Calculated properties

[PBE0] rhombohedral BiRbF6 in #148: computed least direct gap = 6.36 eV, density = 4.61 g/cm³, energy above competing phases = -92 meV/atom
[LAK] monoclinic AlMg4LiP4 in #12: computed least direct gap = 1.37 eV
[HSE06] monoclinic SiOSe in #14: computed least direct gap = 4.61 eV
[PBEsol] tetragonal BaHCl in #129: computed least direct gap = 3.02 eV
[PBE] tetragonal AuRb in #109: computed least direct gap = 2.41 eV
[r2SCAN+U] tetragonal Mo2FeCdO8 in #82: computed least direct gap = 1.86 eV
[HSE06] orthorhombic AlLiSe2 in #33: computed least direct gap = 4.22 eV [experimental value: band gap 3.6 eV (powder, optical band gap)]
[r2SCAN0] tetragonal ZrBe2F8 in #87: computed least direct gap = 9.23 eV, density = 3.06 g/cm³, energy above competing phases = 72 meV/atom